Computed values

At the DFT-r2SCAN level, hexagonal trirubidium antimonide shows a mean atomic volume of 49.3 Å³/atom.
According to r2SCAN+rVV10, LiRaBr3 (R-3c, No. 167) has a low-frequency dielectric constant of 14.0.
At the PBEsol+D3 level, Cd2MgS3 (I-4m2, No. 119) shows a formation enthalpy of -1.03 eV atom⁻¹.
According to DFT (LDA), KTiPCl (R3m, No. 160) (remark: without LO-TO splitting) has a highest optical phonon frequency at Γ of 321 cm⁻¹.
At the DFT-PBE level, La3Au3Bi4 (I-43d, No. 220) shows a mass density of 10.75 g/cm3, a decomposition energy ΔEd (compound minus competing phases) of -67 meV/atom and a crystal binding energy relative to isolated atoms of 4.03 eV atom⁻¹.
According to DFT-PBE, BaNiP (P6_3/mmc, No. 194) has a mean atomic volume of 22.2 Å³/atom.
As measured, ZrSiO4 (I41/amd) at ambient pressure has a volume of 10.94 Å³/atom (diffraction). According to DFT-PBEsol, zirconium(IV) silicate (I4_1/amd, No. 141) (external pressure of 10 GPa) has a mean atomic volume of 10.5 Å³/atom.
According to DFT-r2SCAN, half-Heusler TiIrSb has a formation enthalpy of -0.94 eV atom⁻¹.